formula  symmetry  case  method  remark  result  measured
SrAl2C2  I4/mmm  -  HSE06  -  computed min. direct gap 2.17 eV; computed E_gap with SO coupling 1.22 eV  -
MgZn4S5  I-4  temperature: 300  Boltzmann equation in PET-MAD, on a structure that the potential relaxed and DFT didn't  -  MLIP-BTE ⟨κ_lat⟩ at 300 K 22.40 W/(m·K); largest eigenvalue of the κ_l tensor at 300 K (MLIP + BTE) 23.09 W/(m·K); smallest eigenvalue of κ_lat (ML potential, phonon BTE, T = 300 K) 21.02 W/(m·K); MLIP-based Boltzmann-transport lattice thermal conductivity anisotropy (highest/lowest direction) at 300 K 1.10; κ_L,avg (300 K, isotopically pure, BTE, MLIP) 23.43 W/(m·K); avg. phonon linewidth/frequency (300 K, BTE, ML potential) 1.36 %  -
Ta5W4Ir  P4/mmm  -  r2SCAN  -  unscreened Drude plasma frequency ħω_p 5.12 eV; smallest eigenvalue of the unscreened plasma frequency tensor 4.38 eV; localized surface plasmon resonance quality factor −ε_1/ε_2 at 633 nm 0.24; total solar absorptance of an opaque surface 35 %; daylight transmission at 10 nm thickness 22 %; spectral width of the indefinite-permittivity range 0.00 eV  -
BaMgIn3  I-4m2  ε_biax = +0.5% in the (001) plane  r2SCAN-L  -  D(E) averaged from about 0.2 eV below to about 0.2 eV above E_F 0.339 states/eV per atom; mean in-plane stress σ_∥ (positive = tensile) 0.396 GPa  -
Ba3AlF9  Pnma  -  r2SCAN  -  V_zz at the Al nucleus 0.059 ×10²¹ V/m²; aluminum electric field gradient (EFG) asymmetry parameter 0.10; unsigned quadrupole coupling constant (QCC) of Al 0.210 MHz; highest-frequency Al NQR line 0.063 MHz  -
Mg2Pb3  R-3m  applied [0001]–[11-20] shear of +3.6%  HSE06  -  lowest zone-center optical phonon frequency (negative if imaginary) 10.51 cm⁻¹  -
Pb2CdRuO6  P2_1/c  -  r2SCAN  -  Ru-site μ_spin magnitude (incl. SOC) 1.20 Bohr magnetons; total spin magnetization with SOC 1.99 μB per formula unit  -
BaFeIrP2  I-4m2  -  r2SCAN  -  ΔH_f -0.88 eV per atom  -
HfTiRh  P4/mmm  -  r2SCAN  -  worst-axis ρ_0λ 19.6 ×10⁻¹⁶ Ω m²  -
Ta2B (101)/TiAl3 (001) junction  -  -  r2SCAN+rVV10  -  work of separation per unit area 4.26 J m-2; d_min (film–substrate) 2.32 angstrom; contact potential difference Φ(Ta2B) − Φ(TiAl3) -0.67 eV  -
HoOF  R-3m  -  r2SCAN  -  rms atomic displacement of holmium per Cartesian direction at 298 K 0.061 angstrom; rms atomic displacement of oxygen per Cartesian direction at 298 K 0.072 angstrom; rms atomic displacement of fluorine per Cartesian direction at 298 K 0.086 angstrom  -
LuCuAs2(100) surface  P4/nmm  d_slab = 3.8 Å  r2SCAN+SOC  doubtful  work function φ 4.40 eV  -
Ca2AlO4  I4/mmm  -  r2SCAN  -  D_calc 3.54 g/cm³; energy above the convex hull of competing phases 86 meV per atom; E_coh 5.70 eV per atom; electronic DOS g(E_F) 0.40 per eV per atom  -
LiSc2PSe2(01-12) surface  P-3m1  slab: large  the study of adsorption in HSE06+D4 (starting from r2SCAN+rVV10's structures)  -  CO adsorption energy (HSE06+D4) -0.66 eV  -
α-GeTe  R3m  V on Ge's site, in the growth that favours it most  r2SCAN+rVV10 with HSE06 band edges  -  energy of defect formation with the Fermi level at the gap centre 0.77 eV  -
Lu2Cu2SrPbS6  Amm2  under uniaxial strain of -1.5% in the [100] direction  HSE06  -  computed smallest valence-to-conduction band gap at the same k-point 2.704 eV; m_h* (harmonic average over directions) 1.728 mₑ; strain energy 1.546 meV per atom; uniaxial stress (tension positive) -1.582 GPa  -
VWTc2  Fm-3m  (311) surface  PBEsol  -  work function φ 4.13 eV  -
Sr2Ca3Zn2  C2/m  -  r2SCAN  -  first-neighbor distance r(Ca–Zn) 3.16 angstrom; first-neighbor distance r(Sr–Zn) 3.32 angstrom  -
WFeRuIr  Pmmm  -  r2SCAN  -  number of 5d electrons per iridium atom in filled states 7.9; iridium 5d band centre (filled states only, Fermi level at zero) -3.83 eV  -
LaY3S4  Cmmm  -  HSE06  -  computed E_g 0.00 eV  -
RbPdF6(11-20) surface  R-3m  d_slab = 11.6 Å  r2SCAN+rVV10  -  work function φ 9.10 eV  -
LaMgPd4Sb2  R-3m  -  r2SCAN  -  400–700 nm absorption cross section per volume of a sphere in water in the small-particle limit 21 μm²/μm³; 700–1350 nm absorption cross section per volume of a sphere in water in the small-particle limit 6.0 μm²/μm³  -
Hf3ZrMn2  P4/mmm  -  r2SCAN + SOC  -  magnetocrystalline anisotropy constant 3.33 MJ/m³  -
ScHfCuZn  P4mm  -  r2SCAN  -  Re(ε) at 633 nm 0.04; ε_2 at 633 nm 17  -
RuSiO5  P2  -  r2SCAN+rVV10  -  D_calc 4.17 g/cm³; energy above the convex hull of competing phases 60 meV per atom; E_coh 5.47 eV per atom  -
Sn2S3  C2/m  -  PBEsol  -  computed E_g 0.00 eV  Sn2S3 (Pnma): band gap = 1.14 eV (powder, optical measurement)
Fd-3m Si(111) on Cmcm InBr(010)  -  -  r2SCAN+rVV10  -  work of separation per unit area 0.970 J m-2; d_min (film–substrate) 2.56 angstrom; interfacial dipole shift 0.701 eV  -
TiSe2  R-3m  -  HSE06+D3(BJ)  -  computed E_g 0.00 eV  TiSe2 (1T, normal (undistorted) phase, P-3m1): band gap = 0.08 eV (single crystal, ARPES)
LiSmS2  R-3m  -  r2SCAN shifted to the HSE06 gap  -  ordinary-ray index of refraction at a wavelength of 589 nm 2.51; refractive index for 589 nm light polarised parallel to the c-axis 2.39  -
Nb2Mo3  I4/mmm  -  r2SCAN  -  bare plasma frequency ω_pl 7.06 eV; root-mean-square Fermi velocity 7.76 ×10⁵ m/s; interconnect figure of merit ρλ 8.41 ×10⁻¹⁶ Ω m²; lowest free-carrier plasma energy 6.50 eV; ħω_p (max) 7.32 eV; best-axis ρλ 7.86 ×10⁻¹⁶ Ω m²  -
MnInF5  Immm  -  r2SCAN+U  has imaginary modes; without LO-TO splitting  maximum zone-center phonon frequency (no LO-TO splitting) 657 cm⁻¹  -
3R-CuAlO2  -  Cu interstitial, growth conditions giving the lowest defect formation energy  r2SCAN with HSE06 band edges  -  energy of defect formation with the Fermi level at the gap centre 3.64 eV  -